When PbNd3Sn3TaO14 (P3121, no. 152) is calculated with r²SCAN, the volume per atom is 14 Å³ per atom. When Y6Mg5Sn (Cmmm, no. 65) is calculated with r²SCAN, the volume per atom is 27 Å³ per atom. We ran r²SCAN on NiWO4 (Cmmm, no. 65) and found that its volume per atom is 11 Å³ per atom. Experimentally, NiWO4 (P2/c) has a volume of 10.65 Å³/atom (diffraction). When CrMnPd6 (P4/mmm, no. 123) is calculated with r²SCAN, the volume per atom is 15 Å³ per atom. When PrThPd6 (Fm-3m, no. 225) is calculated with r²SCAN, the volume per atom is 18 Å³ per atom. When HfSnPtSe5S (P1, no. 1) is calculated with rVV10, the volume per atom is 25 Å³ per atom. We ran r2SCAN+D3(BJ) on SnSe2 (R-3m, no. 166) (remark: doubtful) and found that its volume per atom is 27 Å³ per atom. When SnSe2 (P-3m1) is measured, the volume is 25.64 Å³/atom (diffraction). When RuAg4 (R-3m, no. 166) is calculated with r²SCAN, the volume per atom is 16 Å³ per atom. We ran r²SCAN on Lu2Co3Ru (R-3m, no. 166) and found that its volume per atom is 15 Å³ per atom. When In2GaAl2N5 (I-4m2, no. 119) is calculated with PET-OMAD-S (machine-learned potential), the volume per atom is 13 Å³ per atom. When TiClI3 (P63mc, no. 186) is calculated with rev-vdW-DF2 (remark: doubtful: two programs disagree under rev-vdW-DF2), the volume per atom is 41 Å³ per atom. When SrFeBP2O8(OH)2 (C2/c, no. 15) is calculated with r2SCAN+U, the volume per atom is 11 Å³ per atom. We ran rVV10 on NbSi2 (Cmcm, no. 63) (ε_biax = +1.2% in the (001) plane) and found that its volume per atom is 16 Å³ per atom. When unstrained NbSi2 (P6222) is measured, the volume is 14.60 Å³/atom (diffraction). When Ta2V4Ga3C3 (C2/c) is calculated with r²SCAN, the volume per atom is 13 Å³ per atom. We ran r2SCAN+rVV10 on Cs6BaI8 (R-3, no. 148) and found that its volume per atom is 54 Å³ per atom. When Ag3AuTeSe (R3, no. 146) (ε_biax = -1.6% in the (0001) plane) is calculated with PET-MAD-S 1.6 (machine-learned potential), the volume per atom is 24 Å³ per atom. When YCo3 (R-3m, no. 166) ([0001] axis strained uniaxially by +2.4%) is calculated with PBEsol, the volume per atom is 14 Å³ per atom. Experimentally, unstrained YCo3 (R-3m) has a volume of 14.77 Å³/atom (diffraction). When cubic Laves phase GdPt2 is calculated with r²SCAN, the volume per atom is 19 Å³ per atom. Experimentally, it has a volume of 18.54 Å³/atom (diffraction). We ran r2SCAN+rVV10 on BaTeSe2 (Pm, no. 6) and found that its volume per atom is 31 Å³ per atom. We ran r²SCAN on TiV (Pm-3m) and found that its volume per atom is 16 Å³ per atom. When Ag2InSn2 (P-1, no. 2) is calculated with r²SCAN, the volume per atom is 24 Å³ per atom. When Ba2ZrPbO6 (Fm-3m, no. 225) is calculated with WC, the volume per atom is 15 Å³ per atom. We ran r²SCAN on CuAu3In8 (P422, no. 89) and found that its volume per atom is 22 Å³ per atom. We ran r²SCAN on SrCa5Mg4 (P4/mmm, no. 123) and found that its volume per atom is 35 Å³ per atom. We ran r²SCAN on SrPt2In2 (C2/m, no. 12) and found that its volume per atom is 24 Å³ per atom. When Pd3Ni2 (C2/c, no. 15) (ferromagnetic) is calculated with r²SCAN, the volume per atom is 13 Å³ per atom. We ran rev-vdW-DF2 on LiRb2N (P-4m2, no. 115) and found that its volume per atom is 28 Å³ per atom. We ran HSE06+D3 on wurtzite BAs (P63mc) and found that its volume per atom is 13 Å³ per atom. Experimentally, BAs (F-43m) has a volume of 13.63 Å³/atom (diffraction). When Sr2Zn4AlGe3 (P-4m2, no. 115) is calculated with r²SCAN, the volume per atom is 20 Å³ per atom. We ran r²SCAN on Rh5Zn2Sn (I4/mmm, no. 139) and found that its volume per atom is 14 Å³ per atom. We ran r²SCAN on Ba2SrAl2Sn2 (Immm, no. 71) and found that its volume per atom is 35 Å³ per atom. When Ni3PdSb3 (P-3m1, no. 164) is calculated with r2SCAN+rVV10, the volume per atom is 17 Å³ per atom.